Computed values

a Pd3Pt2(100) slab [C2/m, no. 12] (8.1 Å thick) was studied in PBE, where its average DOS within approximately ±0.2 eV of the Fermi level equals 2.021 states/eV per atom.
Within r²SCAN+U, Mn2VO4 [I41/amd] is found to have a ρ of 4.72 g/cm^3 and an energy above the lowest-energy combination of other phases of 56 meV per atom.
Within r2SCAN, TiOs2Ge [Fm-3m, no. 225] is found to have a ρ of 14.77 g/cm^3, a cohesive energy per atom of 6.63 eV/atom and a DOS at the Fermi level of 0.015 per eV per atom.
When BeO (wurtzite, P63mc) at ambient pressure is measured, the band gap is 10.6 eV. Within HSE06@PBE, wurtzite beryllium oxide [P63mc, no. 186] (at a pressure of 6 GPa) is found to have a computed energy gap of 9.81 eV.
MnCs2O3 [C2/m, no. 12] was studied in r2SCAN, where its ρ equals 3.70 g/cm^3 and its cohesive energy per atom equals 3.93 eV/atom.
Within PET-MAD, La2SiBr2 [C2/m, no. 12] (temperature: 1200) is found to have a linear thermal expansivity α averaged over 300–1200 K in MD with a foundation potential of 15.5 10⁻⁶/K and an α_max − α_min among the a, b and c axes (300 K to 1200 K, uMLIP-MD) of 30.7 10⁻⁶/K.
Within rev-vdW-DF2, carbon (C) [R-3m, no. 166] (biaxially strained by -2% in the (0001) plane) is found to have an elastic strain energy of 29.28 meV per atom and a mean in-plane stress σ_∥ (positive = tensile) of -27.02 GPa.
As measured, ZnSe (zincblende, F-43m) at ambient pressure has an electron mass of 0.14 m_e (300 K). Within mBJ, zinc-blende ZnSe [F-43m, no. 216] (at a pressure of 1.5 GPa) is found to have a CBM effective mass of 0.19 m0.
cubic nickel diphosphide [Pa-3, no. 205] was studied in PBEsol, where its lowest zone-center optical phonon frequency (negative if imaginary) equals 159.6 cm-1, its coefficient of linear expansion at 300 K averaged over the three principal axes equals 6.926 10⁻⁶/K and its average Grüneisen parameter at 300 K equals 1.312.
GaCu3 [Pmmn, no. 59] was studied in r2SCAN, where its formation energy per atom equals -0.11 eV/atom.
TiSi3O8 [Cmmm, no. 65] was studied in RPBE, where its computed energy gap equals 1.70 eV.
Within HSE06, zinc phosphorus triselenide (Zn2P2Se6) [P-31m, no. 162] is found to have a computed direct gap E_g^dir of 2.14 eV.
AlInN2 [R3m, no. 160] (biaxially strained by +3% in the (0001) plane) was studied in PBEsol, where its v_L (polycrystal) equals 6.660 km s⁻¹, its transverse sound velocity v_t of the polycrystalline aggregate equals 3.737 km s⁻¹ and its elastic-constant Debye temperature T_D equals 520.2 K.
Rb2PdPt2Te4 [Fmmm] was studied in evGW0, where its computed energy gap equals 1.20 eV.
cesium peroxide (Cs2O2) [Immm, no. 71] was studied in DD-r²SCANH with spin-orbit coupling, where its computed energy gap equals 4.79 eV.
Au2Na2Rb2Te5 [Imm2, no. 44] (element: Te) was studied in r²SCAN, with a core hole, where its average Te 3d5/2 core-electron binding energy (CEBE) in the core-hole approach equals 572.88 eV and its maximum Te 3d5/2 BE difference between sites equals 1.17 eV.
Neutral Al on the In site (site 1 of 3) in Al3In3As2Sb4 [P3m1, no. 156] (48 atoms per supercell) was studied in LDA, where its computed E_LUMO − E_HOMO equals 0.000 eV.
Zn3Ni [P4/mmm, no. 123] (fixed NiCu3 cell) was studied in PBEsol, where its ab-plane electron-phonon resistivity at 300 K equals 4.461 micro-ohm cm, its phonon-limited resistivity along the c axis at 300 K equals 3.235 micro-ohm cm, its electron-phonon coupling strength λ equals 0.202 and its electron mean free path (EMFP) at 300 K equals 20.46 nm.
ScLa2P2 [P4/nmm, no. 129] was studied in r2SCAN, where its formation energy per atom equals -1.42 eV/atom.
Lu2RaO4 [Cmcm, no. 63] was studied in HSE06, where its magnetic moment per atom equals 0.00 Bohr magnetons per atom.
Within r²SCAN+rVV10 with independent particles and HSE06's gap, Sn4CaLi4Te7 [P3m1, no. 156] is found to have an independent-particle electronic dielectric constant of 18.33, a polarization anisotropy of the absorption onset of 0.43 eV, a maximum theoretical power conversion efficiency (PCE) of a solar absorber layer 30 nm thick of 12.6 % and an α(589 nm) of 56.44 per μm.
Within r²SCAN+rVV10, BiPbAu [I4mm, no. 107] is found to have a volume of 25.9 Å3/atom.
In the lab, CdTe (F-43m) shows a volume of 34.01 Å³/atom (diffraction). cubic cadmium telluride was studied in LDA, where its volume equals 32.6 Å3/atom.
Within HSE06, on the structure from r²SCAN+rVV10, of the electrons alone, at long wavelengths, ZnCsPS4 [I-4, no. 82] is found to have a n_HSE06 of 1.930 and a birefringence Δn calculated with HSE06 of 0.216.
Within linear response in PBEsol, La3Ga [Pm-3m] is found to have an electron-phonon coupling constant of 1.97.
Measurements on Hf3N4 (I-43d) find a volume of 10.75 Å³/atom (diffraction). cubic hafnium(IV) nitride was studied in PBE, where its volume equals 10.9 Å3/atom.
AcLiSbH [P3m1, no. 156] was studied in r2SCAN, where its piezoelectric d coefficient for hydrostatic loading equals 5.6 pC/N, its minimum principal converse piezoelectric coefficient d with the field along the polar axis equals -4.0 pC/N, its highest shear piezoelectric constant d of any crystal cut equals 16.9 pC/N and its maximum thickness-shear electromechanical coupling coefficient k² equals 5.5 %.
Within GW (G0W0@PBE), Ag2ClBr [P3m1] is found to have a computed energy gap of 2.30 eV.
CuHS [P2/c] was studied in r²SCAN, of the electrons alone, where its birefringence equals 0.225 and its refr. index equals 2.354.
Within an optimally tuned hybrid with spin-orbit coupling, Rb6ZnTe4 [P63mc] is found to have a computed energy gap of 3.05 eV.
Within r²SCAN+rVV10, Pb2HF10P [P-1, no. 2] is found to have a magnetic moment per atom of 0.00 Bohr magnetons per atom.
Within isotropic Eliashberg theory in PBEsol, CdCuRa2 [R3m, no. 160] is found to have a superconducting transition temperature from isotropic Eliashberg theory of 0.0 K.